DFT results

At the r²SCAN+U level, Co(BF4)F (space group C2/c) shows a Néel temperature of 6.2 K, a T_ord (mean field) of 21 K, a Weiss temperature θW of -21 K, a magnon band width of 3.8 meV, a fastest spin-wave speed of 2.0 km/s and a lowest magnon propagation speed of 0.43 km/s.
According to r2SCAN, Sr2Cr2OSe2F2 (space group I4/mmm) has a Néel temperature of 322 K, a T_ord (mean field) of 769 K, a Weiss temperature θW of -772 K, a magnon band width of 122 meV and a fastest spin-wave speed of 31 km/s.
At the r²SCAN+U+rVV10 level, RbFe2Br6 (space group C2, no. 5) shows a Néel temperature of 34 K, a T_ord (mean field) of 87 K, a Weiss temperature θW of -91 K, a magnon band width of 10 meV, a fastest spin-wave speed of 4.5 km/s and a lowest magnon propagation speed of 1.7 km/s.
According to r2SCAN, NaMnS2 (space group Pmn2_1, no. 31) has a Néel temperature of 79 K, a T_ord (mean field) of 190 K and a Weiss temperature θW of -346 K.
At the r2SCAN level, Sr2ZnIrO6 (space group I4/m) shows a Néel temperature of 68 K, a T_ord (mean field) of 107 K, a Weiss temperature θW of -220 K, a magnon band width of 31 meV, a fastest spin-wave speed of 19 km/s and a lowest magnon propagation speed of 7.5 km/s.
In experiments on CrPS4 (C2/m), the Néel temperature is 36 K (bulk, A-type, approximate). According to r²SCAN+rVV10, CrPS4 (space group P-1) has a Néel temperature of 19 K, a T_ord (mean field) of 144 K, a Weiss temperature θW of 139 K, a magnon band width of 48 meV and a fastest spin-wave speed of 1.5 km/s.
Experiment gives Mn(SCN)2 (C2/m) a Néel temperature of 28 K (from the magnetic susceptibility, on a powder) and a Curie-Weiss temperature of -115 K (from the magnetic susceptibility, on a powder). At the r2SCAN level, manganese(II) thiocyanate (space group C2/m, no. 12) shows a Néel temperature of 100 K, a T_ord (mean field) of 183 K, a Weiss temperature θW of -212 K, a magnon band width of 21 meV, a fastest spin-wave speed of 17 km/s and a lowest magnon propagation speed of 3.0 km/s.
At the r²SCAN+U level, 1T-Li2NiO2 shows a Néel temperature of 45 K, a T_ord (mean field) of 71 K, a Weiss temperature θW of 65 K, a magnon band width of 27 meV, a fastest spin-wave speed of 1.3 km/s and a lowest magnon propagation speed of 0.61 km/s.
In experiments on Fe3B7O13Cl (R3c), the Néel temperature is 11.5 K. According to r²SCAN+U, Fe3B7O13Cl (space group R3c) has a Néel temperature of 8.6 K, a T_ord (mean field) of 11 K, a Weiss temperature θW of -9.7 K, a magnon band width of 1.6 meV and a fastest spin-wave speed of 0.73 km/s.
At the r2SCAN level, PdHfF6 (space group R-3, no. 148) shows a Néel temperature of 16 K, a T_ord (mean field) of 21 K, a Weiss temperature θW of -22 K, a magnon band width of 5.8 meV and a fastest spin-wave speed of 4.0 km/s.
According to r²SCAN+U, AgMnF6 (space group I4/mmm) has a Néel temperature of 149 K, a T_ord (mean field) of 232 K, a Weiss temperature θW of 108 K, a magnon band width of 152 meV, a fastest spin-wave speed of 6.9 km/s and a lowest magnon propagation speed of 2.9 km/s.